[DFT-r2SCAN] orthorhombic niobia (space group Fmm2, #42): ΔH_f = -2.87 eV/atom; vs lab value: Nb2O5 (phase not stated): formation enthalpy = -455.2 kcal/mol (298 K, combustion calorimetry)
[r²SCAN+rVV10] Hf2Cl7 (space group C2): ΔH_f = -2.08 eV/atom
[r²SCAN+rVV10] triclinic BaHfBr₆ (space group P1̄, #2): ΔH_f = -1.92 eV/atom
[DFT-PBEsol] ThSe (space group Fm-3m): ΔH_f = -1.60 eV/atom
[DFT-r2SCAN] monoclinic K₂Ag₂F₅ (space group P2₁/m, #11): ΔH_f = -2.02 eV/atom
[PW91] trigonal TaWMoAs₃ (space group P3m1, #156) (remark: doubtful: it includes the strain energy of another functional's geometry): ΔH_f = -0.09 eV/atom
[DFT-PBE] orthorhombic MgAuSn (space group Pnma, #62): ΔH_f = -0.33 eV/atom
[r²SCAN+rVV10] rhombohedral strontium orthoborate (space group R3̄c, #167): ΔH_f = -3.15 eV/atom
[DFT-r2SCAN] Bi2(OH)3F3 (space group P-6): ΔH_f = -1.67 eV/atom
[DFT-PBEsol] PtS (space group P42/mmc): ΔH_f = -0.42 eV/atom; vs lab value: formation enthalpy = -81.6 kJ/mol (cooperite)
[rev-vdW-DF2] Na3PbF6 (space group R3): ΔH_f = -2.54 eV/atom
[DFT-HSE06] orthorhombic HfSnS₃ (space group Pnma, #62): ΔH_f = -1.25 eV/atom
[r²SCANh] cubic RbLi₃TiS₄ (space group P4̄3m, #215): ΔH_f = -1.56 eV/atom
[DFT-r2SCAN] orthorhombic Eu₂TiN₃H (space group Immm, #71): ΔH_f = -1.15 eV/atom
[DFT-PBE] cubic V₆BeSn (space group Pm3̄, #200): ΔH_f = 0.04 eV/atom
[DFT-r2SCAN] Sr2Y5As4 (space group P-3m1): ΔH_f = -1.27 eV/atom
[r²SCAN+rVV10] HfGeTe (space group P4/nmm): ΔH_f = -0.78 eV/atom
[BLYP] tetragonal Co₂NiGaN (space group P4/mmm, #123): ΔH_f = -0.09 eV/atom
[DFT-PBEsol] rhombohedral TaTiC₂ (space group R3̄m, #166): ΔH_f = -0.85 eV/atom
[DFT-PBEsol] triclinic Li₂SO₄·H₂O (space group P1, #1): ΔH_f = -1.70 eV/atom; vs lab value: Li2H2SO5 (P21): formation enthalpy = -1736 kJ/mol (298.15 K, National Bureau of Standards evaluation of thermochemical measurements)
[DFT-r2SCAN] tetragonal Pd₆PbBi (space group P4/mmm, #123): ΔH_f = -0.27 eV/atom
[DFT-r2SCAN] Sc2Ru3Os (space group P63/mmc): ΔH_f = -0.41 eV/atom
[r²SCAN+rVV10] tetragonal calcium copper oxychloride (space group I4/mmm, #139): ΔH_f = -2.41 eV/atom
[DFT-r2SCAN] L12 Ti3Al (space group Pm-3m): ΔH_f = -0.27 eV/atom; vs lab value: Ti3Al (P63/mmc): formation enthalpy = -100.4 kJ/mol (300 K)
[DFT-r2SCAN] orthorhombic SrBiO₂Br (space group Cmcm, #63): ΔH_f = -2.14 eV/atom
[DFT-r2SCAN] monoclinic potassium tritelluride (space group C2/c, #15): ΔH_f = -0.87 eV/atom
[r²SCAN+U] monoclinic LiMoF₄ (space group P2/c, #13): ΔH_f = -2.90 eV/atom
[DFT-PBE] hexagonal chromium mononitride (space group P6₃mc, #186), spin-unpolarized: ΔH_f = -0.51 eV/atom; vs lab value: CrN (Fm-3m): formation enthalpy = -29.8 kcal/mol (298 K)
[DFT-r2SCAN] tetragonal Cs₃AgNiO₃ (space group I4mm, #107): ΔH_f = -1.07 eV/atom
[DFT-r2SCAN] hexagonal Ta₃Re₃Si₂B (space group P6̄2m, #189): ΔH_f = -0.61 eV/atom
[DFT-PBE] CsAg2VTe4 (space group Pma2): ΔH_f = -0.41 eV/atom
[DFT-r2SCAN] orthorhombic LaNi₅Sb₃ (space group Cmcm, #63): ΔH_f = -0.42 eV/atom